DFT results

## Se₂Br (C2/m), on the lattice of Se2Cl
rVV10 results
min. optical phonon freq. at Γ (imag. as negative): 46.57 cm⁻¹

## TlMgPuBr₆ (P-31c)
r2SCAN+rVV10 results
splitting between the top valence band and the next same-spin band: 0.00 eV
depth of the opposite-spin valence-band top below the VBM: 0.96 eV

## K6Au2HgO (C2/m)
r2SCAN meta-GGA results
mean atomic volume: 34.0 A^3/atom

## Cd3Hg2Se4Te (Imm2)
SevenNet-l3i5+D3(BJ) (machine-learned potential) results
remark: without LO-TO splitting
highest phonon wavenumber at q = 0 (without LO–TO splitting): 191 cm⁻¹

## CuC5NH5Cl3 (P-1)
r2SCAN+rVV10 results
mean atomic volume: 12.0 A^3/atom
lab value: volume = 12.58 Å³/atom (293 K, diffraction)

## TiFeGe (Pnma)
r2SCAN meta-GGA results
density of states at the Fermi energy: 0.25 per eV per atom

## Zn₂BeO₃ (Imm2)
r2SCAN meta-GGA results
theoretical band gap of the nonpolar reference structure: 1.65 eV

## Rb3K2AtO6 (C2/m)
r2SCAN meta-GGA results
electron effective mass for density of states calculations: 0.72 m₀
conduction band effective density of states N_c at 300 K: 1.5e+19 cm^-3
energy separation between the two lowest conduction bands: 3.45 eV
hole effective mass m_h*: 9.8 m₀
density of states effective mass of holes: 22 m₀
effective valence band density of states (300 K): 2.6e+21 cm^-3

## PdIrBr₆ (C2/m)
r2SCAN+rVV10 results
Fermi-level DOS projected onto Pd 4d orbitals (per eV per Pd atom): 0.24
Fermi-level DOS projected onto Ir 5d orbitals (per eV per Ir atom): 1.90
Fermi-level DOS projected onto Br 4p orbitals (per eV per Br atom): 0.40

## Y₆SiAs₂Te₃ (C2/m)
r2SCAN+rVV10 results
closest Y–Si contact distance: 2.83 Å
closest Y–As contact distance: 2.87 Å
closest Y–Te contact distance: 3.11 Å

## MnP-type PtGe
r2SCAN, from the Fermi surface results
average plasma frequency ω_p: 4.55 eV

## Ta₂WCu, (110) film, about 9 Å thick, with Rh for the outermost Cu
DFT (PBEsol) results
D(E) averaged from about 0.2 eV below to about 0.2 eV above E_F: 0.798 states/eV per atom